r2SCAN meta-GGA predicts that HfZrO4 (space group P-1) has a highest phonon frequency of 803 cm-1, a highest longitudinal phonon frequency at gamma of 803 cm-1, a mean phonon frequency of 372 cm-1, a Debye temperature of the mean phonon frequency of 713 K, a widest phonon gap of 0 cm-1 and a zero point energy of 69.1 meV/atom. r2SCAN meta-GGA predicts that ZrVSi (space group P4/nmm, tetragonal) has a highest phonon frequency of 388 cm-1, a mean phonon frequency of 253 cm-1, a Debye temperature of the mean phonon frequency of 486 K, a widest phonon gap of 0 cm-1, a zero point energy of 47.1 meV/atom and an isochoric specific heat at 298 K of 0.384 J/(g K). r2SCAN meta-GGA gives Cd₂ZnS₃ (space group Imm2, orthorhombic) a highest phonon frequency of 325 cm-1, a highest longitudinal phonon frequency at gamma of 325 cm-1, a mean phonon frequency of 185 cm-1, a Debye temperature of the mean phonon frequency of 355 K, a widest phonon gap of 64 cm-1 and a zero point energy of 34.4 meV/atom. r2SCAN+rVV10 gives Cs₂Ag₂HfS₄ (space group C222, orthorhombic) a highest phonon frequency of 370 cm-1, a mean phonon frequency of 148 cm-1, a Debye temperature of the mean phonon frequency of 284 K, a widest phonon gap of 91 cm-1, a zero point energy of 27.5 meV/atom and an isochoric specific heat at 298 K of 0.268 J/(g K). r2SCAN meta-GGA gives Ag₃Zn₄F₁₂ (space group Im3̄, cubic) (remark: may be too low, without LO-TO splitting) a highest phonon frequency of 500 cm-1. r2SCAN meta-GGA predicts that orthorhombic perovskite yttrium scandate has a highest phonon frequency of 705 cm-1, a highest longitudinal phonon frequency at gamma of 705 cm-1, a mean phonon frequency of 340 cm-1, a Debye temperature of the mean phonon frequency of 651 K, a widest phonon gap of 28 cm-1 and a zero point energy of 63.1 meV/atom. r2SCAN meta-GGA gives cubic calcium fluoride a highest phonon frequency of 475 cm-1, a highest longitudinal phonon frequency at gamma of 475 cm-1, a mean phonon frequency of 259 cm-1, a Debye temperature of the mean phonon frequency of 497 K, a widest phonon gap of 0 cm-1 and a zero point energy of 48.2 meV/atom. Measurements on CaF2 (Fm-3m) find a zone-centre LO phonon of 479 cm⁻¹ and a Debye temperature of 514 K (single crystal, from elastic constants, low-temperature single-crystal elastic constants). r2SCAN meta-GGA predicts that La₁₃Gd₃O₂₄ (space group C2, monoclinic) has a highest phonon frequency of 544 cm-1, a highest longitudinal phonon frequency at gamma of 538 cm-1, a mean phonon frequency of 259 cm-1, a Debye temperature of the mean phonon frequency of 497 K, a widest phonon gap of 65 cm-1 and a zero point energy of 48.1 meV/atom. r2SCAN+rVV10 predicts that 1T-Ta2CS2 (space group P-3m1) has a highest phonon frequency of 631 cm-1, a mean phonon frequency of 298 cm-1, a Debye temperature of the mean phonon frequency of 571 K, a widest phonon gap of 193 cm-1, a zero point energy of 55.3 meV/atom and an isochoric specific heat at 298 K of 0.234 J/(g K). r2SCAN+rVV10 gives KAgTe (space group P63/mmc) a highest phonon frequency of 164 cm-1, a highest longitudinal phonon frequency at gamma of 160 cm-1, a mean phonon frequency of 96 cm-1, a Debye temperature of the mean phonon frequency of 183 K, a widest phonon gap of 0 cm-1 and a zero point energy of 17.8 meV/atom. r2SCAN+U predicts that CuFeAsO6 (space group C2/c) has a highest phonon frequency of 718 cm-1, a highest longitudinal phonon frequency at gamma of 715 cm-1, a mean phonon frequency of 413 cm-1, a Debye temperature of the mean phonon frequency of 792 K, a widest phonon gap of 0 cm-1 and a zero point energy of 76.8 meV/atom. r2SCAN meta-GGA predicts that Na₃NpO₄(OH)₂·2H₂O (space group P2₁/c, monoclinic) has a highest phonon frequency of 3493 cm-1, a highest longitudinal phonon frequency at gamma of 3493 cm-1, a mean phonon frequency of 764 cm-1, a Debye temperature of the mean phonon frequency of 1466 K, a widest phonon gap of 1266 cm-1 and a zero point energy of 142.2 meV/atom. r2SCAN meta-GGA predicts that Ca₂NbWN₅ (space group Cmc2₁, orthorhombic) has a highest phonon frequency of 961 cm-1, a mean phonon frequency of 375 cm-1, a Debye temperature of the mean phonon frequency of 719 K, a widest phonon gap of 61 cm-1, a zero point energy of 69.7 meV/atom and an isochoric specific heat at 298 K of 0.394 J/(g K). r2SCAN meta-GGA predicts that Gd₂HfO₅ (space group C2/c, monoclinic) has a highest phonon frequency of 713 cm-1, a mean phonon frequency of 305 cm-1, a Debye temperature of the mean phonon frequency of 585 K, a widest phonon gap of 11 cm-1, a zero point energy of 56.7 meV/atom and an isochoric specific heat at 298 K of 0.282 J/(g K). r2SCAN+U gives ilmenite CoMnO₃ a highest phonon frequency of 698 cm-1, a mean phonon frequency of 398 cm-1, a Debye temperature of the mean phonon frequency of 763 K, a widest phonon gap of 53 cm-1, a zero point energy of 73.9 meV/atom and an isochoric specific heat at 298 K of 0.562 J/(g K). r2SCAN meta-GGA gives Sc₃CuO (space group Cmcm, orthorhombic) a highest phonon frequency of 386 cm-1, a mean phonon frequency of 220 cm-1, a Debye temperature of the mean phonon frequency of 423 K, a widest phonon gap of 0 cm-1, a zero point energy of 41.0 meV/atom and an isochoric specific heat at 298 K of 0.524 J/(g K).